* a-(ZrO2)0.675(Al2O3)0.245(La2O3)0.079: r2SCAN+rVV10 (remark: a learned potential made the glass) vibrational entropy at 300 K 2.13 k_B per atom, ZPE 74.0 meV per atom
* Mg2CoF6 (R3): r2SCAN+U constant-volume heat capacity (Cv, 50 K) 21.6 J/(mol K), constant-volume heat capacity (Cv, 100 K) 74.7 J/(mol K), constant-volume heat capacity (Cv, 200 K) 151.2 J/(mol K), constant-volume heat capacity (Cv, 298 K) 184.5 J/(mol K), constant-volume heat capacity (Cv, 600 K) 213.3 J/(mol K), constant-volume heat capacity (Cv, 1000 K) 220.5 J/(mol K)
* rhombohedral Zn3FeSc2 (R-3m): r²SCAN energy above hull (E_hull) 66 meV per atom, E_coh 3.14 eV atom⁻¹, Fermi-level density of states 0.63 per eV per atom, bare Sommerfeld coefficient 9.00 mJ/(mol K²), D_calc 5.84 g/cm3
* monoclinic Ta2Te3 (C2/m): r2SCAN+rVV10 energy above hull (E_hull) 0.0 meV per atom, E_coh 5.26 eV atom⁻¹, Fermi-level density of states 0.32 per eV per atom, bare Sommerfeld coefficient 3.75 mJ/(mol K²), D_calc 9.34 g/cm3, formation energy with SOC -0.418 eV atom⁻¹
* orthorhombic Al2GaRh2FeHf3 (Imm2): r²SCAN energy above hull (E_hull) 63 meV per atom, E_coh 5.66 eV atom⁻¹, Fermi-level density of states 0.39 per eV per atom, bare Sommerfeld coefficient 8.28 mJ/(mol K²), D_calc 10.36 g/cm3, formation energy with SOC -0.701 eV atom⁻¹
* χ-Co3W: r2SCAN, quasi-harmonic to first order, at constant pressure, with the electrons' part, if any r2SCAN-calculated heat capacity Cp at 300 K 94.4 J/(mol K)
* tetragonal SnAg5Mg4 (P4/mmm): r²SCAN energy above hull (E_hull) 38 meV per atom, E_coh 2.58 eV atom⁻¹, Fermi-level density of states 0.25 per eV per atom, bare Sommerfeld coefficient 5.9 mJ/(mol K²), D_calc 6.70 g/cm3, formation energy with SOC -0.139 eV atom⁻¹
* monoclinic BiLa6Sb5 (C2/m): r2SCAN+rVV10 energy above hull (E_hull) 0.0 meV per atom, E_coh 4.98 eV atom⁻¹, Fermi-level density of states 0.07 per eV per atom, bare Sommerfeld coefficient 2.0 mJ/(mol K²), D_calc 6.51 g/cm3, formation energy with SOC -1.488 eV atom⁻¹
* rhombohedral Sn2Ir3Hf2 (R3m): r²SCAN energy above hull (E_hull) 77 meV per atom, E_coh 6.55 eV atom⁻¹, Fermi-level density of states 0.49 per eV per atom, bare Sommerfeld coefficient 8.05 mJ/(mol K²), D_calc 14.82 g/cm3, formation energy with SOC -0.732 eV atom⁻¹
* orthorhombic IrNbSi (Pnma): PBEsol+DMFT electronic specific heat coefficient 1.698 mJ/(mol K²)
* tetragonal AlScYLaO6 (P42): a learned potential, harmonic, on a structure that the potential relaxed and DFT didn't ω_upper/ω_lower of the lowest phonon gap (MLIP, 1 if none) 1.04, zero-point energy from a machine-learned potential 68.2 meV per atom, harmonic lattice entropy at 298 K from ML force field phonons 180 J/(mol K)
* Cu3Au-type InNi3: PBEsol+DMFT electronic specific heat coefficient 25.344 mJ/(mol K²) [measured: InNi3 (P63/mmc): Sommerfeld coefficient = 51.6 mJ/(mol K²) (with the phonons' share taken from Ni₃Sn, at a low temperature, from the heat capacity, on a sintered polycrystal)]
* Ti3Ag2 (I4/mmm): PBEsol+DMFT electronic specific heat coefficient 16.105 mJ/(mol K²)
* trigonal Ag4CuCo3 (P3m1): PBEsol+DMFT electronic specific heat coefficient 87.60 mJ/(mol K²)
* tetragonal Rh5MnMg4 (P4/mmm): r²SCAN energy above hull (E_hull) 6 meV per atom, E_coh 4.19 eV atom⁻¹, Fermi-level density of states 0.49 per eV per atom, bare Sommerfeld coefficient 11.6 mJ/(mol K²), D_calc 7.61 g/cm3
* orthorhombic Pt4RhFe3 (Pmma): r²SCAN energy above hull (E_hull) 28 meV per atom, E_coh 5.55 eV atom⁻¹, Fermi-level density of states 0.61 per eV per atom, bare Sommerfeld coefficient 11.52 mJ/(mol K²), D_calc 15.47 g/cm3, formation energy with SOC -0.268 eV atom⁻¹
* trigonal Sc2SrS3 (P-3m1): r²SCAN energy above hull (E_hull) 67 meV per atom, E_coh 5.29 eV atom⁻¹, Fermi-level density of states 0.37 per eV per atom, bare Sommerfeld coefficient 5.28 mJ/(mol K²), D_calc 3.72 g/cm3
* Ni2AuAg (Fm-3m), on the lattice of Ni2AuSn: PBEsol+DMFT electronic specific heat coefficient 48.56 mJ/(mol K²)
* tetragonal NbTaSc2Ge2 (P-4m2): PBEsol+DMFT electronic specific heat coefficient 19.104 mJ/(mol K²)
* tetragonal Pd4S (tetrapalladium sulfide) (P-421c): PBEsol+DMFT electronic specific heat coefficient 6.330 mJ/(mol K²)
* perovskite RuYO3: PBEsol+DMFT electronic specific heat coefficient 48.180 mJ/(mol K²)
* monoclinic BiY4Te2Se (P2/m): r2SCAN+rVV10 energy above hull (E_hull) 46 meV per atom, E_coh 5.02 eV atom⁻¹, Fermi-level density of states 0.43 per eV per atom, bare Sommerfeld coefficient 8.08 mJ/(mol K²), D_calc 6.61 g/cm3, formation energy with SOC -1.555 eV atom⁻¹
* rhombohedral NiFe5Re (R3m): PBEsol+DMFT electronic specific heat coefficient 96.81 mJ/(mol K²)
* hexagonal Ag2Pd3Y3 (P63/mcm): r²SCAN energy above hull (E_hull) 91 meV per atom, E_coh 4.42 eV atom⁻¹, Fermi-level density of states 0.66 per eV per atom, bare Sommerfeld coefficient 12.48 mJ/(mol K²), D_calc 7.74 g/cm3